Calculated properties

With PET-MAD-S 1.6 (machine-learned potential), we obtain for Mg3ZnO4 (space group Pm-3m) (-1% biaxial strain in the (001) plane) a volume of 9.3 Å³ per atom.
Calculations on Hg2 I6 Pb1 (space group C2/m, no. 12) with r²SCAN+rVV10 yield a volume of 39.5 Å³ per atom.
Calculations on VReO6 (space group Pc) with r²SCAN+rVV10 yield a volume of 12.2 Å³ per atom.
Calculations on Be8O2N3F3 (space group P-3m1) with r²SCAN+rVV10 yield a volume of 7.3 Å³ per atom.
With DFT-LDA, we obtain for Ga1 N1 a volume of 11.5 Å³ per atom. In the lab, it shows a volume of 11.52 Å³/atom (diffraction).
Calculations on Au with DFT (PBE) yield a volume of 18.2 Å³ per atom. As measured, it has a volume of 16.88 Å³/atom (293 K, diffraction).
With RPBE, we obtain for KMo2AgC2 (space group P-6m2) (-1.5% uniaxial strain along [0001]) a volume of 16.1 Å³ per atom.
Calculations on Ca1 Ga1 H1 Sn1 (space group P3m1, no. 156) with PET-OMAD-S (machine-learned potential) yield a volume of 19.5 Å³ per atom. Measurements on Ca1 Ga1 H1 Sn1 (P3m1) find a volume of 20.68 Å³/atom (diffraction).
Calculations on alpha-AlF3 (space group R-3c) with DFT (PBEsol) yield a volume of 11.0 Å³ per atom. In experiments on it, the volume is 10.92 Å³/atom (diffraction).
With PET-OMAD-S (machine-learned potential), we obtain for Os1 Ru3 Si4 (space group Im3̄m, no. 229) a volume of 12.4 Å³ per atom.
Calculations on LiMgPd2 (space group P4/mmm) with r2SCAN meta-GGA yield a volume of 14.3 Å³ per atom.
Calculations on Ga1 N2 Y1 (space group P3m1, no. 156) (-1.5% biaxial strain in the (11-20) plane) with PET-OMat-S (machine-learned potential) yield a volume of 15.0 Å³ per atom.
Calculations on C2 K2 Mg1 O6 (space group R3̄m, no. 166) with HSE06+D3 yield a volume of 11.7 Å³ per atom.
Calculations on CsRbSe (space group Pnma) with r²SCAN+rVV10 yield a volume of 40.1 Å³ per atom.
Calculations on Cs2 Po2 Pt1 (space group Immm, no. 71) with r²SCAN+rVV10 yield a volume of 39.9 Å³ per atom.
Calculations on Fe1 O6 Ta1 Zn2 (space group R3, no. 146) with r²SCAN+U yield a volume of 10.7 Å³ per atom.
Calculations on Cr1 Ir1 Se4 (space group P2/m, no. 10) with r2SCAN meta-GGA yield a volume of 19.5 Å³ per atom.
With r²SCAN+rVV10, we obtain for O6 Pa2 S1 Zr1 (space group P3̄m1, no. 164) a volume of 14.7 Å³ per atom.
With r2SCAN meta-GGA, we obtain for Pt1 Si3 Sr1 (space group I4mm, no. 107) a volume of 18.5 Å³ per atom.
Calculations on Li7Ag (space group Cmmm) with r2SCAN meta-GGA yield a volume of 18.4 Å³ per atom.
With DFT (PBEsol), we obtain for B2 CoAl (space group Pm3̄m, no. 221) a volume of 11.2 Å³ per atom.
Calculations on A15 Mo3Ga (space group Pm-3n) with PET-OMat-S (machine-learned potential) yield a volume of 15.2 Å³ per atom. Experimentally, it has a volume of 15.06 Å³/atom (65 K, diffraction).
With DFT (PBEsol), we obtain for Na3CaHg2 (space group P6/mmm) a volume of 26.9 Å³ per atom.
With DFT (PBEsol), we obtain for Cs2NaBiCl6 (space group Fm-3m) a volume of 31.5 Å³ per atom. Measurements on it find a volume of 31.87 Å³/atom (298 K, diffraction).
With DFT (PBE), we obtain for Heusler Cu₂HfAl a volume of 15.0 Å³ per atom.
With r2SCAN meta-GGA, we obtain for F6 Rb2 Zr1 (space group P3̄m1, no. 164) a volume of 17.2 Å³ per atom. Measurements on it find a volume of 17.60 Å³/atom (diffraction).
Calculations on orthorhombic GeS with rev-vdW-DF2 yield a volume of 20.6 Å³ per atom. As measured, it has a volume of 20.54 Å³/atom (diffraction).
With DFT (PBEsol), we obtain for alpha-Zr (space group P63/mmc) (-1.2% uniaxial strain along [11-20]) a volume of 22.4 Å³ per atom. In the lab, unstrained Zr (P63/mmc) shows a volume of 23.28 Å³/atom (diffraction).
Calculations on Cu2ZnGa2Te5 (space group C2) with r2SCAN meta-GGA yield a volume of 27.6 Å³ per atom.
With r2SCAN meta-GGA, we obtain for H1 La1 O1 (space group F4̄3m, no. 216) a volume of 15.2 Å³ per atom.
With DFT (PBEsol), we obtain for CsFeUO5 (space group P-3m1) a volume of 17.9 Å³ per atom.
Calculations on C2 Si1 Zr1 (space group P3m1, no. 156) with PET-MAD-S 1.6 (machine-learned potential) yield a volume of 13.4 Å³ per atom.